Simulation summary

When orthorhombic Pd₂Ni₃GeSi₃ in Amm2, no. 38 is calculated with HISS, the density of states within about 0.4 eV of the Fermi level is 0.238 states/eV per atom.

We ran vdW-DF on a substitutional Nb impurity at the Zr site (NbZr) in monoclinic ordered Zr₀.₅Ti₀.₅Se₂ in P2/m, no. 10 (1 in 4) and found that its density of states within about 0.4 eV of the Fermi level is 0.410 states/eV per atom.

We ran r2SCAN on Fe substituting for Ni (next to 3 Ge and 3 Si) in Pt4Ni4Ge5Si3 in Cm (1 in 8) and found that its density of states within about 0.4 eV of the Fermi level is 0.301 states/eV per atom.

When Pt4AgTi5 in Pmmm is calculated with optB88-vdW, the density of states within about 0.4 eV of the Fermi level is 1.048 states/eV per atom.

We ran LAK on Heusler TaCo₂Al and found that its density of states within about 0.4 eV of the Fermi level is 0.209 states/eV per atom, its spin polarisation near the Fermi level is 94.78 % and its largest spin moment on one atom is 1.263 μB. Experimentally, it has an ordered moment of 0.75 μB (for Co).

When S substituting for N in CrWCN in P3m1 (1 in 9) is calculated with LDA, the density of states within about 0.4 eV of the Fermi level is 0.532 states/eV per atom.

When a substitutional Mn impurity at the Cu site (MnCu) (site 1 of 4) in trigonal Pt₄PdCu₇ in P3̄m1, no. 164 (14.3% Mn) is calculated with WC, the density of states within about 0.4 eV of the Fermi level is 0.575 states/eV per atom, the spin polarisation near the Fermi level is 1.16 %, the net spin moment of the cell is 4.02 μB and the largest spin moment on one atom is 3.482 μB.

We ran HISS on monoclinic NiAgCu₃ in Cm, no. 8 and found that its density of states within about 0.4 eV of the Fermi level is 0.224 states/eV per atom, its spin polarisation near the Fermi level is -5.13 % and its largest spin moment on one atom is 0.979 μB.